Simulation summary

formula	symmetry	case	measured	method	bulk elastic modulus [GPa]
Ta2RhAl5	P4/mmm	-	-	PET-OMat-S (machine-learned potential)	141
A15 Cr3Ge	-	-	-	DFT-PBEsol	255
L21 ScNi2Ga	-	-	-	DFT-PBE	132
TiRuIrO6	P42nm, No. 102	-	-	DFT (r2SCAN)	265
AlB2-type ScB2	-	-	bulk modulus 196 GPa (powder, high-pressure X-ray diffraction)	DFT-PBEsol	200
cotunnite-type TaON	-	-	-	DFT (r2SCAN)	316
beta-Sn	I41/amd, No. 141	-	bulk modulus 52 GPa (polycrystal, annealed, commercial purity)	DFT (r2SCAN)	56
LaBi	Fm-3m, No. 225	-	bulk modulus 52 GPa (rock salt (B1), powder, high-pressure synchrotron XRD)	DFT-PBEsol	53
LaRh3B	Pm-3m	-	-	DFT-PBEsol	186
rock salt BaTe	Fm-3m, No. 225	-	bulk modulus 29.4 GPa (high-pressure x-ray diffraction)	DFT-PBEsol	32
chalcopyrite AgAlTe2	-	-	-	DFT (r2SCAN)	47
ScInAlN3	P3m1, No. 156	uniaxial [0001] strain of +1%	-	DFT-PBEsol	207